{"formula": "Ra4Ba", "sg": "I4/m", "xc": "r²SCAN", "V/N [A^3/atom]": 70.9}
{"formula": "BaBi2Sb", "sg": "P4/mmm", "xc": "r2SCAN, for the best-conducting or the mean polarisation", "lowest plasmon energy for the most conductive or the average polarisation [eV]": 11.02}
{"formula": "BaHg2As2", "sg": "P-3m1", "xc": "r²SCAN", "net magnetic moment μ [Bohr magnetons per atom]": 0.00}
{"formula": "BaLa4InN4", "sg": "Cmmm", "xc": "GGA-PBE", "volumetric mass density [g cm⁻³]": 6.29, "E_hull (compound itself excluded from the hull) [meV atom⁻¹]": 117, "cohesive energy [eV per atom]": 5.23, "electronic DOS g(E_F) [per eV per atom]": 0.57}
{"formula": "PbThV2O8", "sg": "I-4m2", "xc": "r²SCAN", "V/N [A^3/atom]": 15.0}
{"formula": "CuTiSe2", "sg": "P-3m1", "xc": "GGA-PBE", "net magnetic moment μ [Bohr magnetons per atom]": 0.14}
{"formula": "MgIn2", "sg": "P-3m1", "xc": "r²SCAN", "V/N [A^3/atom]": 24.2}
{"formula": "B4 zinc(II) oxide", "lab value": "volume 11.80 Å³/atom (diffraction)", "xc": "RPBE", "V/N [A^3/atom]": 12.7}
{"formula": "antifluorite Rb2S", "sg": "Fm-3m", "lab value": "a = 7.65 Å (antifluorite), density 2.91 g/cm³ (cubic, 298 K)", "xc": "GGA-PBEsol", "unit cell dimension a [angstrom]": 7.666, "volumetric mass density [g cm⁻³]": 2.993, "average nearest-neighbour interatomic distance [angstrom]": 3.319, "min. Rb–1NN distance [angstrom]": 3.319, "largest Rb–ligand distance in the first coordination shell [angstrom]": 3.319}
{"formula": "antimony sulfide", "sg": "R-3m", "case": "atomically thin sheet, 2L", "xc": "PET-OMat-S+D3(BJ) (machine-learned potential)", "cleavage energy [J/m^2]": 0.30}
{"formula": "YNiBC", "sg": "P4/nmm", "xc": "MACE-MPA-0 (machine-learned potential)", "V/N [A^3/atom]": 12.1}
{"formula": "TaC", "sg": "P63/mmc", "lab value": "TaC (cubic, Fm-3m): density 14.5 g/cm³ (293 K)", "xc": "GGA-PBEsol", "volumetric mass density [g cm⁻³]": 14.66, "electronic DOS g(E_F) [per eV per atom]": 0.35}
{"formula": "L12 Pd3Pt", "xc": "GGA-PBEsol", "bulk modulus B [GPa]": 227}
{"formula": "barium orthothiophosphate", "sg": "C2/c", "xc": "r2SCAN+rVV10", "V/N [A^3/atom]": 25.5}
{"formula": "KMgP", "sg": "P4/nmm", "xc": "HSE06", "theoretical minimum vertical gap between the valence and conduction bands [eV]": 2.54}
{"formula": "hexagonal close-packed ruthenium metal", "xc": "LDA (VWN)+SOC", "near-Fermi-level density of states (DOS, window half-width ≈ 0.2 eV) [states/eV per atom]": 0.803}
{"formula": "K2CuAuCl6", "sg": "P21", "xc": "r2SCAN+rVV10", "volumetric mass density [g cm⁻³]": 3.72, "E_hull (compound itself excluded from the hull) [meV atom⁻¹]": 36, "cohesive energy [eV per atom]": 3.06}
{"formula": "Cs2NaBi", "sg": "F-43m", "xc": "r2SCAN+rVV10", "volumetric mass density [g cm⁻³]": 4.98, "E_hull (compound itself excluded from the hull) [meV atom⁻¹]": 35, "cohesive energy [eV per atom]": 1.80}
{"formula": "Ni2RhTiO6", "sg": "R3", "xc": "r²SCAN", "volumetric mass density [g cm⁻³]": 6.10, "E_hull (compound itself excluded from the hull) [meV atom⁻¹]": 35, "cohesive energy [eV per atom]": 5.37, "electronic DOS g(E_F) [per eV per atom]": 0.30}
{"formula": "hafnium disulphide", "case": "I substitutional on S in a sheet, 1 out of 24", "xc": "HSE06", "theoretical largest energy gap near the Fermi level [eV]": 1.776, "theoretical ε(lowest unoccupied) − ε(highest occupied) [eV]": 0.069, "total spin moment m_s of the cell [μB]": 1, "largest single-site spin moment (m_max) [μB]": 0.059}
{"formula": "Li4UO5", "sg": "I4/m", "xc": "HSE06", "theoretical bandgap [eV]": 4.03}
{"formula": "Ba-doped Al4Ga26In6N36", "xc": "VASP (PBE+U)", "defect level above the VBM [eV]": 1.038, "E_b (hole capture) [eV]": 0.188, "log10(c_p) [cm³/s]": -7.76, "electron radiative capture coefficient [10⁻¹³ cm³/s]": 0.0435}
{"formula": "Rb2PtS2", "sg": "Immm", "xc": "LDA", "theoretical lowest direct bandgap [eV]": 1.790}
{"formula": "V3RhH", "sg": "Amm2", "xc": "r2SCAN+rVV10", "net magnetic moment μ [Bohr magnetons per atom]": 0.22}